Computed values

[DFT (r2SCAN)] perovskite O3SrV: modulus of rigidity (G) = 114 GPa, elastic modulus (E) = 288 GPa; vs experiment: shear modulus 90 GPa, Young's modulus 224 GPa
[r²SCAN+rVV10] magnesium manganese telluride (Mg3MnTe4) in Pmn2_1: modulus of rigidity (G) = 12.3 GPa, elastic modulus (E) = 33.5 GPa, Poisson's ratio σ = 0.36, mass density = 4.03 g/cm^3, inverse volume compressibility = 39.6 GPa, universal anisotropic index = 0.18
[r²SCAN+U] Cu2O4Si in Fddd: modulus of rigidity (G) = 62 GPa, elastic modulus (E) = 155 GPa
[DFT (r2SCAN)] rhenium osmium boride (ReOsB3) in Pnnm: modulus of rigidity (G) = 262 GPa, elastic modulus (E) = 632 GPa
[DFT (PBEsol)] intermetallic Ti2ZnIn in P4/mmm: modulus of rigidity (G) = 54 GPa, elastic modulus (E) = 141 GPa
[DFT (r2SCAN)] Y3Ni4Si4 in Immm: modulus of rigidity (G) = 57.5 GPa, elastic modulus (E) = 150 GPa, Poisson's ratio σ = 0.30, mass density = 5.61 g/cm^3, inverse volume compressibility = 125 GPa, universal anisotropic index = 0.18
[DFT (r2SCAN)] intermetallic BaSrSn2 in Amm2: modulus of rigidity (G) = 20.3 GPa, elastic modulus (E) = 50.5 GPa, Poisson's ratio σ = 0.24, mass density = 5.12 g/cm^3, inverse volume compressibility = 32.7 GPa, universal anisotropic index = 0.39
[DFT (r2SCAN)] PoSc in R-3m: modulus of rigidity (G) = 24 GPa, elastic modulus (E) = 63 GPa